Q: What does HSE06 give for CrLaGeO$_{5}$ [Pbam]?
A: The sizes of the largest moments within atomic spheres (Cr) is 2.43 μB.

Q: What does HSE06 give for RhLi$_{2}$Cl$_{6}$ [P2$_{1}$/c]?
A: The sizes of the largest moments within atomic spheres (Rh) is 0.61 μB.

Task: estimate the HSE06 result for OsRhO$_{4}$ [Cmmm].
Answer: sizes of the largest moments within atomic spheres (Os) 0.38 μB

Q: What does HSE06 give for GaIrNiTi [F$\bar{4}$3m]?
A: The sizes of the largest moments within atomic spheres (Ni) is 1.06 μB and the sizes of the largest moments within atomic spheres (Ti) is 0.12 μB.

Q: What does HSE06 give for Rh$_{3}$Ni$_{3}$Se$_{8}$ [R$\bar{3}$m]?
A: The sizes of the largest moments within atomic spheres (Ni) is 1.25 μB.

Q: What does HSE06 give for MnCaO$_{2}$ [Pmmn]?
A: The sizes of the largest moments within atomic spheres (Mn) is 4.26 μB.

Q: What does HSE06 give for La2ZnCoO6 [R-3]?
A: The sizes of the largest moments within atomic spheres (Co) is 1.04 μB.

Q: What does HSE06 give for VPuRbCl$_{6}$ [P$\bar{3}$1c]?
A: The sizes of the largest moments within atomic spheres (Pu) is 4.70 μB and the sizes of the largest moments within atomic spheres (V) is 2.50 μB.

Q: What does HSE06 give for K3CaMn2Br9 [P-3m1]?
A: The sizes of the largest moments within atomic spheres (Mn) is 4.51 μB.

Task: estimate the HSE06 result for VMgCl$_{4}$ [P2/m].
Answer: sizes of the largest moments within atomic spheres (V) 2.49 μB

Q: What does HSE06 give for NpCr$_{2}$Ba$_{3}$O$_{9}$ [P$\bar{3}$m1]?
A: The sizes of the largest moments within atomic spheres (Cr) is 2.43 μB and the sizes of the largest moments within atomic spheres (Np) is 1.00 μB.

Q: What does HSE06 give for IrFe$_{3}$Sr$_{4}$O$_{12}$ [P4/m]?
A: The sizes of the largest moments within atomic spheres (Fe) is 4.00 μB, the sizes of the largest moments within atomic spheres (Ir) is 1.20 μB and the sizes of the largest moments within atomic spheres (O) is 0.25 μB.

Task: estimate the HSE06 result for MnOAt$_{2}$ [C2/m].
Answer: sizes of the largest moments within atomic spheres (Mn) 3.19 μB

Experiment gives BaCoO3 (P63/mmc) an ordered moment of 0.53 μB (hexagonal, chains of face-sharing CoO6 octahedra, for Co, neutron powder diffraction).
Task: estimate the HSE06 result for hexagonal barium cobaltite.
Answer: sizes of the largest moments within atomic spheres (Co) 0.99 μB

Task: estimate the HSE06 result for V$_{12}$Sr$_{16}$O$_{39}$ [P1].
Answer: sizes of the largest moments within atomic spheres (V) 1.38 μB

Q: What does HSE06 give for Cr$_{2}$YLuO$_{8}$ [F222]?
A: The sizes of the largest moments within atomic spheres (Cr) is 0.79 μB.